Calculated properties

| compound | space group | system | functional | remark | result | measured |
|---|---|---|---|---|---|---|
| MoSe3 | #204 | - | r²SCAN | - | density 6.295 g/cm³; mean distance to the nearest neighbour 2.487 Å; lattice constant a 8.889 Å; mean distance from Mo to its 6 nearest neighbours 2.487 Å | - |
| Li3GeF7 | #8 | - | r²SCAN | - | nearest neighbours (Ge–F) 1.78 Å; nearest neighbours (Li–F) 1.79 Å | - |
| ErMnIr4 | #216 | fixed ErMnCo4 cell | HSE | - | density of states within about 0.2 eV of the Fermi level 0.624 states/eV per atom; spin polarisation near the Fermi level -5.66 %; largest spin moment on one atom 4.243 μB | - |
| Mg3Ru2CuSn3 | #189 | - | r²SCAN | - | absorption of a small sphere in water (400 to 700 nm) 12 μm²/μm³; absorption of a small sphere in water (700 to 1350 nm) 6.3 μm²/μm³ | - |
| HfF4·3H2O | P21/c | - | r²SCAN+rVV10 | - | nearest neighbours (O–H) 0.97 Å; nearest neighbours (H–F) 1.57 Å; nearest neighbours (Hf–F) 2.03 Å | - |
| MgGa2 | #191 | - | GGA-PBEsol | - | volume 18 Å³ per atom | MgGa2 (P63/mmc): volume 19.01 Å³/atom (diffraction) |
| Tl3Cr2SbSe6 | #12 | - | r²SCAN+rVV10 | - | electrons per atom (filled shells, Tl 6s) 1.8; band centre from the Fermi level (filled shells, Tl 6s) -5.65 eV; electrons per atom (filled shells, Tl 6p) 1.0; electrons per atom (filled shells, Cr 3d) 4.7; band centre from the Fermi level (filled shells, Cr 3d) -2.77 eV; electrons per atom (filled shells, Sb 5s) 1.9 | - |
| TlU(PO4)2 | P-3m1 | - | r²SCAN+U | - | energy above hull 15 meV/atom; density 4.99 g/cm³ | - |
| Pb2SO | Pmma | - | MACE-MPA-0 (machine-learned potential) | without LO-TO splitting | highest zone-center phonon 278 cm⁻¹ | - |
| amorphous Zr53Ta47 oxide | - | - | r²SCAN+rVV10 | a learned potential made the glass; this method failed its lab check; its conductivities tend to be low | Allen-Feldman thermal conductivity (100 K) 0.417 W/(m K); Allen-Feldman thermal conductivity (150 K) 0.576 W/(m K); Allen-Feldman thermal conductivity (200 K) 0.693 W/(m K); Allen-Feldman thermal conductivity (250 K) 0.778 W/(m K); Allen-Feldman thermal conductivity (400 K) 0.918 W/(m K); Allen-Feldman thermal conductivity (500 K) 0.962 W/(m K) | - |
| arsenopyrite-type FeAsTe | - | - | r²SCAN | - | elastic constant (C11) 249 GPa; elastic constant (C12) 42.6 GPa; elastic constant (C13) 55.2 GPa; elastic constant (C22) 289 GPa; elastic constant (C23) 44.0 GPa; elastic constant (C33) 251 GPa | - |
| VNbC2 | R-3m | - | r²SCAN | - | density 6.891 g/cm³; mean distance to the nearest neighbour 2.142 Å; lattice constant a 3.069 Å; lattice constant c 14.87 Å; mean distance from the V site to its 6 nearest neighbours 2.121 Å | - |
| Cr5SiB2 | #140 | - | r²SCAN | - | nearest neighbours (B–B) 1.89 Å; nearest neighbours (Cr–B) 2.18 Å; nearest neighbours (Cr–Si) 2.42 Å | - |
| RbCdIn6 | #123 | - | r²SCAN | - | reflectance (450 nm) 64 %; reflectance (550 nm) 65 %; reflectance (633 nm) 67 %; reflectance (650 nm) 67 % | - |
| AgGeTaO5 | #15 | - | r²SCAN | - | electron effective mass 0.68 electron masses | - |
| Co5Al4Pb | #123 | - | PET-OMat-S (machine-learned potential) | - | formation energy -0.3 eV per atom | - |